Bi2O3 (Pn-3m, Z = 2, diffraction) | lab-measured | unit-cell volume 161.9 Å³, or 16.19 Å³ per atom
Na2B4O7 (P-1, Z = 4, diffraction) | lab-measured | unit-cell volume 526.8 Å³, or 10.13 Å³ per atom
Al4C3 (R-3m, hexagonal axes, 21 atoms per cell, X-ray diffraction) | lab-measured | unit-cell volume 239 Å³, or 11.38 Å³ per atom
TbCuMo2O8 (Pbca, 96 atoms per cell, diffraction) | lab-measured | unit-cell volume 1454 Å³, or 15.14 Å³ per atom
LuBi2BrO4 (P4/mmm, Z = 1, diffraction) | lab-measured | unit-cell volume 134.5 Å³, or 16.82 Å³ per atom
Sc3AlC (Pm-3m, 5 atoms per cell, powder) | lab-measured | unit-cell volume 89.92 Å³, or 17.98 Å³ per atom
TlS (I4/mcm, 16 atoms per cell, synthetic) | lab-measured | unit-cell volume 412.8 Å³, or 25.80 Å³ per atom
AlPH4O6 (Pbca, Z = 8, diffraction) | lab-measured | unit-cell volume 809.7 Å³, or 8.43 Å³ per atom
B2Os (Pmmn, Z = 2, diffraction) | lab-measured | unit-cell volume 54.83 Å³, or 9.14 Å³ per atom
Sr2ZnGe2S6O (P-421m, Z = 2, 295 K, powder X-ray diffraction) | lab-measured | unit-cell volume 550.1 Å³, or 22.92 Å³ per atom
SrCl2(H2O)6 (P321, 21 atoms per cell, neutron diffraction) | lab-measured | unit-cell volume 226.3 Å³, or 10.78 Å³ per atom
BaCd11 (BaCd11 type, I41/amd, Z = 4, X-ray diffraction) | lab-measured | unit-cell volume 1118 Å³, or 23.30 Å³ per atom